First-principles data

formula & symmetry & case & method & result & expt. \\
\hline
Al3GaN3As & No. 156 & - & N12 & density of states within about 0.2 eV of the Fermi level 0.237 states/eV per atom & - \\
beta-molybdenum monoboride & - & - & optB88-vdW & density of states within about 0.2 eV of the Fermi level 0.464 states/eV per atom; mean Fermi velocity 5.659 10⁵ m/s & - \\
LaCoBN & P4/nmm & - & DFT (r2SCAN) & density of states within about 0.2 eV of the Fermi level 0.213 states/eV per atom; shear modulus (Hill average) 79.13 GPa; Young's modulus (Hill average) 205.9 GPa; elastic constant C11 260.1 GPa; elastic constant C12 140.9 GPa; elastic constant C13 118.3 GPa & - \\
ZnSr4 & No. 87 & - & hybrid DFT (HSE06) & density of states within about 0.2 eV of the Fermi level 1.048 states/eV per atom & - \\
Fe2CrCSn & P4/mmm & +1% biaxial strain in the (001) plane & hybrid DFT (HSE06) & density of states within about 0.2 eV of the Fermi level 0.253 states/eV per atom; spin polarisation near the Fermi level 14.02 %; largest spin moment on one atom 2.376 μB & - \\
CuCo3N & No. 221 & - & DFT (LDA) & density of states within about 0.2 eV of the Fermi level 1.456 states/eV per atom; spin polarisation near the Fermi level -57.00 %; largest spin moment on one atom 1.203 μB & - \\
NiNbTa & No. 46 & - & DFT (PBEsol) & density of states within about 0.2 eV of the Fermi level 1.095 states/eV per atom; shear modulus (Hill average) 76.24 GPa; Young's modulus (Hill average) 205.1 GPa; Drude plasma energy (mean over directions) 3.827 eV; resistivity times mean free path, ρλ (mean over directions) 9.685 10⁻¹⁶ Ω m²; Poisson's ratio (Hill average) 0.345 & - \\
SnInAu2 & No. 160 & (11-20) surface plane, 7.9 Å slab & DFT (PBEsol) & density of states within about 0.2 eV of the Fermi level 0.390 states/eV per atom & - \\
BiSnGa & No. 107 & - & DFT (r2SCAN) & density of states within about 0.2 eV of the Fermi level 0.481 states/eV per atom; mean Fermi velocity 11.39 10⁵ m/s & - \\
Zn3Pt2Sr & No. 191 & - & DFT (LDA) & density of states within about 0.2 eV of the Fermi level 0.350 states/eV per atom & - \\
α-VSr2O4 & No. 139 & -0.75% (001) biaxial strain & DFT (PBEsol) & density of states within about 0.2 eV of the Fermi level 0.296 states/eV per atom; spin polarisation near the Fermi level 81.81 %; largest spin moment on one atom 0.762 μB; energy relative to the unstrained cell 1.311 meV/atom; mean in-plane stress, positive in tension -2.284 GPa & - \\
iron digermanide (FeGe2) & No. 140 & -2.4% axial strain in the [001] direction & PBEsol+SOC & density of states within about 0.2 eV of the Fermi level 0.466 states/eV per atom; largest spin moment on one atom 1.326 μB; largest orbital moment on one atom, in size 0.022 μB & unstrained FeGe2 (I4/mcm): ordered moment 1.2 μB (for Fe) \\